First-principles data

When CsI3Ni (P63/mmc) is measured, the optical gap is 1.47 eV (powder, diffuse reflectance). Calculations on CsI$_3$Ni [P6$_3$/mmc, hexagonal] with hybrid DFT (HSE06) yield a computed band gap of 2.59 eV.
With DFT (r2SCAN), we obtain for Cr6CN3 [P1] a computed band gap of 0.00 eV.
With mBJ, we obtain for ordered AlSb$_{0.5}$As$_{0.5}$ [P$\bar{4}$m2, tetragonal] (m/n superlattice, m = 1, n = 1) a computed band gap of 1.39 eV.
Calculations on C10H6Cl4O2P2 [P21] with hybrid DFT (HSE06) yield a computed band gap of 3.62 eV.